{"formula": "NbNiAs", "sg": "P-62m, No. 189", "xc": "r²SCAN", "D_calc [g/cm3]": 8.844, "average nearest-neighbor distance [Å]": 2.429, "a [Å]": 6.143, "cell length c [Å]": 3.905, "⟨d⟩ from the Nb site to its 15 NNs [Å]": 2.908}
{"formula": "NiSn", "sg": "P63/mmc, No. 194", "xc": "SevenNet-l3i5 (machine-learned potential)", "average volume per atom [Å³/atom]": 17.4, "measured": "volume 18.18 Å³/atom (diffraction)"}
{"formula": "Cs2GeTe2S", "sg": "C2/m, No. 12", "xc": "r2SCAN+rVV10", "tellurium 5s band centre (filled states only, valence band top at zero) [eV]": -9.75, "electron occupation of the 5p subshell per tellurium atom": 4.7, "tellurium 5p band centre (filled states only, valence band top at zero) [eV]": -0.93, "electron occupation of the 3p subshell per sulfur atom": 4.7, "sulfur 3p band centre (filled states only, valence band top at zero) [eV]": -2.77}
{"formula": "9R-ZnS", "xc": "WC", "stiffness matrix element C13 [GPa]": 44.52, "stiffness matrix element C33 [GPa]": 132.1, "stiffness matrix element C44 [GPa]": 23.62, "ν_VRH": 0.321, "longitudinal sound velocity v_l (polycrystalline) [km s⁻¹]": 5.169, "aggregate shear-wave velocity V_S [km s⁻¹]": 2.655, "measured": "ZnS (F-43m): Poisson's ratio 0.32 (295 K, Voigt-Reuss-Hill average of measured elastic constants), transverse speed of sound 2.776 km/s (295 K, Voigt-Reuss-Hill average of measured elastic constants); ZnS (sphalerite, F-43m): longitudinal speed of sound 5.38 km/s (isotropic polycrystal average)"}
{"formula": "La20Al20O60 glass", "case": "point defect C(i)", "xc": "HSE", "remark": "this method failed its lab check; a learned potential made the glass", "site-to-site standard deviation of the ε(+4/+3) transition level relative to the valence band maximum [eV]": 0.30, "site-to-site standard deviation of the ε(+3/+2) transition level relative to the valence band maximum [eV]": 0.43, "site-to-site standard deviation of the ε(+2/+1) transition level relative to the valence band maximum [eV]": 0.32, "site-to-site standard deviation of the ε(0/-1) transition level relative to the valence band maximum [eV]": 0.26, "site-to-site standard deviation of the ε(-1/-2) transition level relative to the valence band maximum [eV]": 0.15, "site-to-site standard deviation of the ε(-2/-3) transition level relative to the valence band maximum [eV]": 0.40}
{"formula": "BrCl", "sg": "Cmcm, No. 63", "case": "-0.5% biaxial strain in the (100) plane", "xc": "rVV10", "remark": "doubtful: it relaxed to a cell whose proportions differ from the given one's by over 8%", "lowest optical phonon frequency at Γ (imaginary shown as negative) [cm⁻¹]": 46.74}
{"formula": "Ba2MgAs2", "sg": "Cmc21, No. 36", "case": "point defect K(Ba), site 4a at 0 0.2 0.33", "xc": "HSE", "(0/1-) acceptor level above the valence band [eV]": 0.03, "(0/1-) acceptor level below the conduction band [eV]": 1.43}
{"formula": "TiAs2O7", "sg": "C2/c, No. 15", "case": "electrons", "xc": "r2SCAN+SOC", "thermoelectric power (TEP) at room temperature with doping of 1e+18 per cubic centimetre [μV K⁻¹]": -603, "thermoelectric power (TEP) at room temperature with doping of 1e+19 per cubic centimetre [μV K⁻¹]": -407, "thermoelectric power (TEP) at room temperature with doping of 1e+20 per cubic centimetre [μV K⁻¹]": -228, "thermoelectric power (TEP) at room temperature with doping of 1e+21 per cubic centimetre [μV K⁻¹]": -97}
{"formula": "Zr2S3Te", "sg": "P3m1", "xc": "HSE", "average DOS within approximately ±0.2 eV of the Fermi level [states/eV per atom]": 0.144}
{"formula": "La11V12O36", "sg": "P1, No. 1", "xc": "HSE", "largest magnitude of the magnetisation integrated over one V-centred atomic sphere [Bohr magnetons]": 1.49}
{"formula": "Zr4FeCo", "sg": "I422, No. 97", "xc": "r²SCAN", "modulus of rigidity (G) [GPa]": 31, "elastic modulus [GPa]": 86}
{"formula": "CsRbHgTe", "sg": "F-43m, No. 216", "xc": "r²SCAN", "formation enthalpy [eV atom⁻¹]": -0.91}
{"formula": "C15 NbCr2", "sg": "Fd-3m", "case": "Ru substituting for Cr, 1 in 16", "xc": "r2SCAN+rVV10", "substitution energy E_sub [eV]": -0.43}
{"formula": "Zr5Ru3", "sg": "P4/mmm, No. 123", "case": "-2.25% uniaxial strain along [110]", "xc": "GGA-PBEsol", "lowest optical phonon frequency at Γ (imaginary shown as negative) [cm⁻¹]": 60.23}
{"formula": "Sr2AcPaN4", "sg": "P2/m, No. 10", "xc": "r²SCAN", "hull distance [meV per atom]": 55, "energy of cohesion [eV atom⁻¹]": 5.47, "D_calc [g/cm3]": 7.76, "formation energy per atom including spin-orbit coupling [eV atom⁻¹]": -1.402}
{"formula": "SrLa3Rh4O12", "sg": "Pm, No. 6", "xc": "r²SCAN", "second-order elastic constant C44 [GPa]": 68.6, "second-order elastic constant C55 [GPa]": 83.7, "second-order elastic constant C66 [GPa]": 51.4, "second-order elastic constant C15 [GPa]": 1.0, "second-order elastic constant C25 [GPa]": -9.4, "second-order elastic constant C35 [GPa]": 3.8}